Computed values

Sr6Ti4IrNbV12O48 (P-1) was studied in r²SCAN, where its net magnetization equals 0.00 μB/atom.
GdSi (Pnma) was studied in rev-vdW-DF2 (remark: in its own antiferromagnetic order), where its net magnetization equals 0.00 μB/atom. In experiments on GdSi (Pnma), the saturation moment per atom is 3.65 μB (single crystal, in a saturating field, 4.2 K, pulsed-field magnetization up to 40 T).
L12 ZrAl3 was studied in r²SCAN, where its net magnetization equals 0.00 μB/atom.
Mg3ZnV2O8 (R-3m) (+2.4% uniaxial strain along [0001]) was studied in GGA-PBEsol, where its net magnetization equals 0.14 μB/atom.
Within r²SCAN, Ti3Pt2Zn (Pmma) is found to have a net magnetization of 0.00 μB/atom.
Cd4MnSe4Te (I-4) was studied in GGA-PBEsol, where its net magnetization equals 0.50 μB/atom.
Heusler Ni2MnSn (Fm-3m) was studied in BLYP, where its net magnetization equals 1.02 μB/atom. Measurements on it find a saturation moment per atom of 1.002 μB (low-temperature magnetization).
KCrUO6 (P2_1/c) was studied in r2SCAN+U, where its net magnetization equals 0.00 μB/atom.
Mg2WSe5 (P-6m2) was studied in r2SCAN+rVV10, where its net magnetization equals 0.00 μB/atom.
The (11-20) surface of NaFeO6I (P312) (5.0 Å film) was studied in r²SCAN, where its net magnetization equals 0.44 μB/atom.
TaV2Se4S2 (P3m1) was studied in r2SCAN+rVV10, where its net magnetization equals 0.08 μB/atom.
Within GGA-PBEsol, Y2Si (Cmcm) is found to have a net magnetization of 0.00 μB/atom.